NbCoNiRh (Pmmm)
functional: DFT-r2SCAN
field gradient Vzz (Nb): 0.78 ×10²¹ V/m²
field gradient's asymmetry (Nb): 0.48
quadrupole coupling size (Nb): 6.03 MHz
highest NQR line (Nb): 0.985 MHz
field gradient Vzz (Co): 3.34 ×10²¹ V/m²
field gradient's asymmetry (Co): 0.52

tin(II) orthophosphate (P2_1/c)
functional: DFT-r2SCAN
mean Bader basin volume (Sn): 27.4 Å³
mean Bader basin volume (P): 2.8 Å³
mean Bader basin volume (O): 16.3 Å³

SrRh4P2 (P4_2/mnm)
functional: DFT-r2SCAN
reflectance (450 nm): 59 %
reflectance (550 nm): 63 %
reflectance (633 nm): 64 %
reflectance (650 nm): 64 %

cubic Mn3B7O13Br boracite
functional: DFT-HSE06
sizes of the largest moments within atomic spheres (Mn): 4.22 μB

W2As3 (C2/m)
functional: DFT-r2SCAN
interband ε2 (3 eV): 15
interband ε2 (5 eV): 18

(100) C14H14CuN4O8 surface (P-1), terminated by H (out of OH) over half a plane of H, half a plane of C, C, half a plane of H, half a plane of H, N, N, half a plane of C, C, C, half a plane of H, H, O (out of OH) and CO
functional: r2SCAN+rVV10
surface energy: 0.3 J/m2

GaAl3BAs5 (R3m), (0001) in-plane biaxial strain of +0.75%
functional: DFT-HSE06
lattice constant a: 3.927 Å
lattice constant c: 48.00 Å
density: 4.166 g/cm³
mean distance to the nearest neighbour: 2.349 Å
shortest distance from As to its first shell of neighbours: 2.073 Å
longest distance from As to its first shell of neighbours: 2.469 Å

ZrTeS2 (P2_1/m), 600 K
functional: r2SCAN+rVV10
cubic forces at classical thermal displacements percent of harmonic: 24
four phonon percent of heat carrying phonons scattering: 9
tunnelling percent of conductivity: 4

Ni7AlSb2As2 (I4/mmm)
functional: DFT-r2SCAN
colour CIELAB (L*): 83
colour CIELAB (a*): 0.00
colour CIELAB (b*): 4
colour CIELAB (C*): 4

CaGe (Cmcm)
functional: r2SCAN-L
remark: doubtful
mean Fermi velocity: 3.770 10⁵ m/s

YAuAl4 (Cmcm)
functional: DFT-r2SCAN
states at Fermi level with spin-orbit coupling: 0.27 per eV per atom

Cu8Ag (Immm)
functional: DFT-r2SCAN
absorption of a small sphere in water (400 to 700 nm): 29 μm²/μm³
absorption of a small sphere in water (700 to 1350 nm): 1.1 μm²/μm³

Mg2PtSi (P6_3/mmc)
functional: DFT-r2SCAN
highest phonon frequency: 415 cm-1
mean phonon frequency: 216 cm-1
Debye temperature of the mean phonon frequency: 414 K
widest phonon gap: 0 cm-1
zero point energy: 40.1 meV/atom
isochoric specific heat at 298 K: 0.331 J/(g K)

KCu2VCl8 (P-1)
functional: r2SCAN+rVV10
largest spin moment within a sphere: 1.02 μB

GaN0.933P0.067 (P63mc), random alloy
functional: DFT-HSE06
calculated band gap with spin-orbit coupling: 2.37 eV

NiMnSbO6 (P-31c)
functional: r2SCAN+U
electrons per atom (filled shells, Sb 5p): 1.0
band centre from the Fermi level (filled shells, Sb 5p): -4.98 eV
electrons per atom (filled shells, O 2p): 4.9
band centre from the Fermi level (filled shells, O 2p): -3.03 eV

WPd2NiGe2 (P-4m2)
functional: DFT-PBEsol
density of states within about 0.2 eV of the Fermi level: 1.001 states/eV per atom

BaPtCl4 (I-4m2)
functional: r2SCAN+rVV10 shifted to the HSE06 gap
onset of direct absorption at 1 per μm: 4.05 eV
calculated onset above band gap: 0.59 eV
onset of direct absorption at 10 per μm: 5.70 eV
direct absorption at 589 nm: 0.00 per μm
efficiency of an ideal solar cell 0.5 μm thick by direct absorption: 0.3 %

Hf2Pd2Au (Cmcm)
functional: DFT-r2SCAN
energy of formation: -0.7 eV/atom

La3Se4 (I-43d)
functional: DFT-r2SCAN
plasma energy: 2.0 eV
root mean square Fermi speed: 0.19 ×10⁶ m/s
states of both spins at Fermi level: 1.18 per eV per atom
electron phonon coupling lambda: 1.56
transport electron phonon coupling: 1.49
phonon energy below which half of the transport coupling lies: 9.2 meV
expt.: electron–phonon coupling constant = 0.87 (by McMillan's formula, Tc and heat capacity)

NbPt6Al (P4/mmm)
functional: DFT-r2SCAN
permittivity at 633 nm (ε1): 14
permittivity at 633 nm (ε2): 33

NaAuTe (P6_3/mmc)
functional: r2SCAN+SOC
remark: The undoped crystal's own electrons and holes change the coefficient by 10 μV/K or more up to 10²⁰ per cm³ at 300 K, up to 10²⁰ at 600 K and up to 10²⁰ at 900 K, and the second set's often at heavier doping and lower temperature too. Those values, of which some even have their sign reversed, hang on the overlap, and on giving electrons and holes the same relaxation time. r2SCAN can close a real gap
undoped conductivity over relaxation time (300 K): 8.9 ×10¹⁸ per Ω m s
undoped conductivity over relaxation time (600 K): 13 ×10¹⁸ per Ω m s
undoped conductivity over relaxation time (900 K): 18 ×10¹⁸ per Ω m s

SiO2 (Pna21)
functional: DFT-r2SCAN
volume: 15 Å³/atom
expt.: SiO2 (P3221): volume = 12.58 Å³/atom (298 K, diffraction)

spinel CdIn2O4 (Fd-3m), (100) surface
functional: DFT-r2SCAN
adsorption energy of H2O on a metal or metalloid ion: -1.34 eV
adsorption energy of NH3 on a metal or metalloid ion: -1.29 eV
adsorption energy of H2O on a metal or metalloid ion less that of NH3: -0.05 eV